DFT results

C12H11IN2S (Cc) by r2SCAN+rVV10 → first-order pressure coefficient of the electronic gap 16.3 meV/GPa, calculated dE_g/d ln V -0.18 eV, calculated hydrostatic deformation potential of the lowest direct gap (dE/d ln V) -0.20 eV, bulk modulus (K) 11.2 GPa
orthorhombic V6PtGa5 (No. 71) by DFT (r2SCAN) (remark: The state that began with all its spins parallel has lost its moments, and lies 138 meV per spin above this order in r2SCAN, which is far less than parallel spins do in the model. So its spins don't follow the model, and none of these values can be relied on) → antiferromagnetic transition temperature 1390 K, magnetic transition temperature from mean-field theory (MFT) 1900 K, Curie–Weiss temperature -1700 K, spin wave (SW) bandwidth WSW 672 meV, fastest spin-wave speed 190 km/s, slowest spin-wave velocity vsw 140 km/s
K4NaHg3F12 (Im-3m) by DFT (r2SCAN) → total magnetic moment per atom 0.05 Bohr magnetons per atom
monoclinic Ba3ZnIrO6 (No. 15) by DFT (r2SCAN) → electron effective mass m* along a direction tilted 12° from the reciprocal axis a* 3.8 m₀, electron effective mass in a direction tilted 12 degrees from the c axis 9.9 m₀, electron effective mass along b 15 m₀
tetragonal Ca5Cu2N4 (No. 130) by r2SCAN+rVV10 → mass density 3.29 g/cm3, formation energy with respect to competing phases 1 meV/atom, E_coh per atom 4.33 eV atom⁻¹
La2Cu3Ga5 (P-4m2) by DFT (r2SCAN) → lightness (L*) 78, a* (CIELAB colour) 1, colour coordinate b* 2, C*ab 3
hexagonal PrVGe3 (No. 194) by DFT (r2SCAN) → DOS at the Fermi level 0.14 per eV per atom
NaLiCu2O4 (Cm) by DFT (r2SCAN) → Vzz at the Na nucleus 1.55 ×10²¹ V/m², (Vxx − Vyy)/Vzz at the Na site 0.14, abs(CQ) for Na 3.91 MHz, highest-frequency Na NQR line 1.96 MHz, Vzz at the Li nucleus 0.199 ×10²¹ V/m², (Vxx − Vyy)/Vzz at the Li site 0.88
In2CrTeO8 (Cmmm), (010) surface, 6.9 Å film by r2SCAN+rVV10 → total magnetic moment per atom 0.17 Bohr magnetons per atom
In3N (P-4m2) by DFT (r2SCAN) → total magnetic moment per atom 0.00 Bohr magnetons per atom
RhSbSe (P213), Cl on Se's site, in the growth that favours it most by r2SCAN with HSE06 band edges (remark: further charges may be stable) → charge-state +1 formation energy (EF at the VB maximum) 0.07 eV, charge-state 0 formation energy (EF at the VB maximum) 1.21 eV
monoclinic Sr2SmSbO6 (No. 14), Li_{Sr} by DD-RSH-CAM (remark: 4f levels left out) → donor level (+/0) above Ev 1.69 eV, donor ionization energy (+/0) 5.47 eV, acceptor ionization energy (0/-) 1.91 eV, acceptor level (0/-) below Ec 5.25 eV
pseudobrookite-type aluminum titanate, H_{i} by hybrid DFT (HSE06) → donor level (+/0) above Ev 3.64 eV, donor ionization energy (+/0) 1.11 eV, acceptor ionization energy (0/-) 4.55 eV, acceptor level (0/-) below Ec 0.20 eV
YCuAu4Zn2 (R-3m) by DFT (r2SCAN) → DOS at the Fermi level 0.37 per eV per atom
orthorhombic FrAgPuSe3 (No. 63) by r2SCAN+rVV10 shifted to the HSE06 gap → calculated onset–gap separation (E_onset − E_gap) 0.33 eV, direct optical absorption onset E_onset at 10 μm⁻¹ 1.53 eV, direct absorption coefficient at 589 nm 21 per μm, maximum theoretical PV efficiency for a 0.5-micrometer-thick absorber (direct absorption only) 22.2 %
orthorhombic ErAlGe (No. 63) by r2SCAN + SOC (remark: The undoped crystal's own electrons and holes change the coefficient by 10 μV/K or more up to 10²¹ per cm³ at 300 K, up to 10²¹ at 600 K and up to 10²¹ at 900 K, and the second set's often at heavier doping and lower temperature too. Those values hang on the overlap, and on giving electrons and holes the same relaxation time. r2SCAN can close a real gap) → thermoelectric power of the undoped crystal at 300 K 7 μV/K, thermoelectric power of the undoped crystal at 600 K 11 μV/K, thermoelectric power of the undoped crystal at 900 K 14 μV/K
grossite calcium dialuminate by r2SCAN+rVV10 → V/N 12.3 Å^3/atom; vs measured: volume 12.40 Å³/atom (diffraction)
triclinic Rb2HgIn2I6 (No. 2) by r2SCAN+rVV10 → minimum Hg–In interatomic distance 2.70 Å, minimum In–I interatomic distance 2.80 Å, minimum Rb–I interatomic distance 3.67 Å
monoclinic La2InGaO6 (No. 14) by DFT (r2SCAN) → highest infrared-active longitudinal optical mode frequency 621 cm-1
Ba3GeCl2 (C2/c) by r2SCAN+rVV10 → formation energy -1.83 eV atom⁻¹
tetragonal Ag5InF8 (No. 82) by DFT (r2SCAN) → electron occupation of the 2p subshell per fluorine atom 5.6, mean energy of the filled fluorine 2p states measured from the valence band edge -3.92 eV
cubic TaRuRhZn (No. 216) by DFT (r2SCAN) → ε″ (interband, 0.5 eV) 40, ε″ (interband, 0.75 eV) 31, ε″ (interband, 1 eV) 32, ε″ (interband, 1.25 eV) 29, ε″ (interband, 1.5 eV) 27, ε″ (interband, 2 eV) 26
tetragonal FePd6Au (No. 123) by DFT (r2SCAN) → unscreened plasma energy of the conduction electrons 5.53 eV, smallest eigenvalue of the unscreened plasma frequency tensor 5.34 eV, quasi-static Q_LSPR (−ε1/ε2) at 633 nm 0.60, solar absorptance of an opaque sample 29 %, light transmittance τv of a 10 nm layer 20 %, spectral width of the indefinite-permittivity range 0.00 eV
monoclinic K2MnF5·H2O (No. 11) by r2SCAN+U → energy above the convex hull 0.0 meV/atom, mass density 2.79 g/cm3; vs measured: density 2.79 g/cm³ (X-ray density)
rhombohedral Sb2AsP (No. 160) by r2SCAN+rVV10 (remark: metallic, and in good metals electrons carry most of the heat) → Pugh ratio (K/G) 1.44, longitudinal sound velocity 3.84 km/s, shear wave velocity 2.31 km/s, average elastic wave velocity vm 2.55 km/s, Debye temp. 260 K, κL,min 0.55 W/mK
hexagonal ZrTi3Mo2Fe12 (No. 189), double counting: fixed, bands: pbesol, kelvin: 600 by PBEsol+DMFT at 600 K with a fixed double counting, paramagnetic → DMFT spectral gap in the paramagnetic state 0.0 eV, effective mass enhancement from dynamical mean-field theory 1.91, DMFT Sommerfeld coefficient per mole of formula units 150.3 mJ/(mol K²), DMFT long-time local moment along one axis in the paramagnetic state, maximum over sites 0.88 μ_B, largest DMFT instantaneous local moment m_inst along the spin quantisation axis 2.02 μ_B
monoclinic NaSO2Br (No. 11) by DFT-PBEsol → separation of the closest pair of atoms 1.476 Å
inverse spinel nickel ferrite (No. 74) by r2SCAN+U → bulk modulus K 198 GPa; vs measured: NiFe2O4 (Fd-3m): bulk modulus 187.7 GPa (polycrystal, 298 K, adiabatic)
Zn2TeSe (I-42d), Te on Zn's site by hybrid DFT (HSE06) → double acceptor level (-/2-) above Ev 1.83 eV, double acceptor level (-/2-) below Ec 0.46 eV
tetragonal KNaCdTe2 (No. 119) by r2SCAN+rVV10 → calculated bandgap 1.47 eV
1T-NbTe2 (P-3m1), +2.25% uniaxial strain along [11-20] by HSE06+D3(BJ) → calculated bandgap 0.00 eV; vs measured: unstrained NbTe2 (C2/m): band gap 0 eV (a metal, no gap)
L12 TiCo3 by PBEsol+SOC → density of states within about 0.2 eV of the Fermi energy 1.398 states/eV per atom, largest single-site spin moment (m_max) 0.895 μ_B, largest orbital moment magnitude on any atom 0.046 μ_B